compound & space group & case & functional & remark & result & experimental value \\
\hline
Sr4BiSbO & I4mm, No. 107 & - & r2SCAN and r2SCAN+rVV10 & signs depend on the cell's orientation & electrons' part of the Pockels coefficient (r13) 0.51 pm/V; electrons' part of the Pockels coefficient (r51) 0.55 pm/V; electrons' part of the Pockels coefficient (r33) -0.74 pm/V & - \\
CaSc3Pd4 intermetallic & R-3m, No. 166 & - & DFT (r2SCAN) & - & nearest neighbours (Sc–Pd) 2.71 Å; nearest neighbours (Ca–Pd) 2.98 Å & - \\
Y3Ni2IrAl3 intermetallic & P-62m, No. 189 & (30-31)-oriented surface, spin polarization neglected & DFT (r2SCAN) & - & surface energy 1.53 J/m2 & - \\
Ba4P3 & Pbam & - & r2SCAN+rVV10 & - & density 4.55 g/cm³; energy above competing phases -1 meV/atom; cohesive energy 4.07 eV/atom & - \\
melt-quenched amorphous N0.5714Si0.4286 & - & Br interstitial, mean value for the sites sampled & DFT (r2SCAN) & the same calculation in HSE06 failed its lab check in oxides; a learned potential made the glass & transition level above valence band (+1/0) 0.53 eV; transition level above valence band (0/-1) 0.66 eV; transition level above valence band (+1/-1) 0.60 eV & - \\
Mg2SnNb2O8 & C2/c & - & DFT (r2SCAN) & - & volume 12.5 Å³/atom & - \\
Pd3In7 & Im-3m & As substituting for Pd, 1 in 12 & DFT (PBEsol) & doubtful & density of states within about 0.4 eV of the Fermi level 0.262 states/eV per atom & - \\
Ca2Pt3GaGe4 & P-4m2 & - & DFT (r2SCAN) & - & states at Fermi level with spin-orbit coupling 0.38 per eV per atom & - \\
Mn6Fe3Co2Ni & Cm & +1.5% biaxial strain in the (001) plane, other dimensions held & DFT (PBEsol) & - & density of states within about 0.4 eV of the Fermi level 1.380 states/eV per atom; energy relative to the unstrained cell 9.865 meV/atom; mean in-plane stress, positive in tension 9.936 GPa & - \\
La2Ni4IrSb3 (lanthanum nickel iridium antimonide) & P-4m2, No. 115 & - & DFT (r2SCAN) & - & magnetic moment 0.00 μB/atom & - \\
YNi4Pt intermetallic & Cmmm, No. 65 & - & r2SCAN + spin-orbit coupling & - & magnetic hardness parameter 3.49; bound on the energy product 12 kJ/m³; spin magnetisation 0.25 T & - \\
amorphous Si51Al49 oxynitride with 8% N & - & - & a learned potential & - & density 2.592 g/cm³; number density 77.288 atoms/nm³; mean coordination of the cations 4.149 & - \\
Ir2Si & P-62m & - & DFT (PBEsol) & - & lowest optical phonon at the zone centre (negative if imaginary) -58.74 cm⁻¹ & - \\
Ni5Au intermetallic & P4/mmm, No. 123 & - & DFT (PBEsol) & - & magnetic moment 0.46 μB/atom & - \\
TlSmTe2 & R-3m & - & r2SCAN+rVV10 & - & electrons per atom (filled shells, Te 5p) 4.5; band centre from the valence band top (filled shells, Te 5p) -2.64 eV & - \\
AgCuGeSe3 & Cc, No. 9 & - & r2SCAN + spin-orbit coupling & The undoped crystal's own electrons and holes change the coefficient by 10 μV/K or more up to 10¹⁹ per cm³ at 300 K, up to 10²⁰ at 600 K and up to 10²⁰ at 900 K, and the second set's often at heavier doping and lower temperature too. Those values, of which some even have their sign reversed, hang on the gap, and on giving electrons and holes the same relaxation time. r2SCAN usually makes a gap too narrow. HSE06 gives these bands a gap of 0.41 eV & undoped conductivity over relaxation time (best conducting, 300 K) 0.69 ×10¹⁸ per Ω m s; undoped conductivity over relaxation time (best conducting, 600 K) 2.6 ×10¹⁸ per Ω m s; undoped conductivity over relaxation time (best conducting, 900 K) 5.9 ×10¹⁸ per Ω m s; undoped conductivity over relaxation time (second, 300 K) 0.30 ×10¹⁸ per Ω m s; undoped conductivity over relaxation time (second, 600 K) 1.3 ×10¹⁸ per Ω m s; undoped conductivity over relaxation time (second, 900 K) 2.8 ×10¹⁸ per Ω m s & - \\
AgGaSnS4 & I-4 & - & r2SCAN+rVV10 & - & mean Bader basin volume (Ag) 21.7 Å³; mean Bader basin volume (Ga) 12.5 Å³; mean Bader basin volume (Sn) 18.4 Å³; mean Bader basin volume (S) 28.2 Å³ & - \\
ScAu2Zn intermetallic & Fm-3m, No. 225 & (1 1 0)-oriented surface, 4.6-Å-thick slab & hybrid DFT (HSE06) & - & calculated band gap 0.00 eV & - \\
Ca2Fe2CP2 & C2/m & - & DFT (r2SCAN) & - & log moment slope with log volume 2.84; hydrostatic bulk modulus 70.3 GPa & - \\
Li6Co2OF11 & P1 & - & r2SCAN+U shifted to the HSE06 gap & - & refractive index at 589 nm (at 17° from a) 1.58; refractive index at 589 nm (at 30° from b) 1.59; refractive index at 589 nm (at 44° from c) 1.90 & - \\
Mg3Sc4Se8 (magnesium scandium selenide) & C2/m, No. 12 & - & hybrid DFT (HSE06) & - & sizes of the largest moments within atomic spheres (Sc) 0.26 μB & - \\
LiDyW2O8 (lithium dysprosium tungsten oxide) & P2/c, No. 13 & - & r2SCAN+rVV10 & - & volume 11.9 Å³/atom & - \\
AuSiAs & C2, No. 5 & - & r2SCAN + spin-orbit coupling & The undoped crystal's own electrons and holes change the coefficient by 10 μV/K or more up to 10¹⁸ per cm³ at 600 K and up to 10¹⁹ at 900 K, and the second set's often at heavier doping and lower temperature too. Those values hang on the gap, and on giving electrons and holes the same relaxation time. r2SCAN usually makes a gap too narrow. HSE06 gives these bands a gap of 0.78 eV & undoped Seebeck coefficient (best conducting, 300 K) 413 μV/K; undoped Seebeck coefficient (best conducting, 600 K) 194 μV/K; undoped Seebeck coefficient (best conducting, 900 K) 112 μV/K; undoped Seebeck coefficient (second, 300 K) -898 μV/K; undoped Seebeck coefficient (second, 600 K) 233 μV/K; undoped Seebeck coefficient (second, 900 K) 185 μV/K & - \\
Co2S (cobalt sulfide) & Cmcm, No. 63 & - & r2SCAN+D3(BJ) & - & density of states within about 0.2 eV of the Fermi level 0.851 states/eV per atom & - \\
Cs2PdIrO4 & Amm2 & - & DFT (r2SCAN) & - & hole mass (along a) 1.1 m_e; hole mass (along b) 45 m_e & - \\
Rb6OBr4 & R-3c, No. 167 & - & r2SCAN+rVV10 & - & highest phonon frequency 291 cm-1; highest longitudinal phonon frequency at gamma 291 cm-1; mean phonon frequency 92 cm-1; Debye temperature of the mean phonon frequency 176 K; widest phonon gap 117 cm-1; zero point energy 17.1 meV/atom & - \\
Ta3HgN & Cmcm & on the lattice of Ta3ZnN & r2SCAN+SOC & - & density of states within about 0.2 eV of the Fermi level 0.363 states/eV per atom & - \\
SrIn2O4 (strontium indium oxide) & Fd-3m, No. 227 & - & DFT (r2SCAN) & without LO-TO splitting & highest zone-center phonon 599 cm-1 & - \\
NaNb3O8 (sodium niobium oxide) & C2/c, No. 15 & - & DFT (PBEsol) & - & volume 12.2 Å³/atom & NaNb3O8 (Pmmn): volume = 14.05 Å³/atom (diffraction) \\
L12 Mn3Ge & - & - & DFT (r2SCAN) & - & shear modulus 68 GPa; Young's modulus 160 GPa & - \\
SrCu4F12 (strontium copper fluoride) & Im-3, No. 204 & - & DFT (r2SCAN) & - & elastic constant (C11) 121 GPa; elastic constant (C12) 4.4 GPa; elastic constant (C44) 36.1 GPa & - \\
ordered Ge1.5Si1.5N4 & R3, No. 146 & uniaxial [0001] strain of +3% & hybrid DFT (HSE06) & - & mean transverse strain -0.567 % & - \\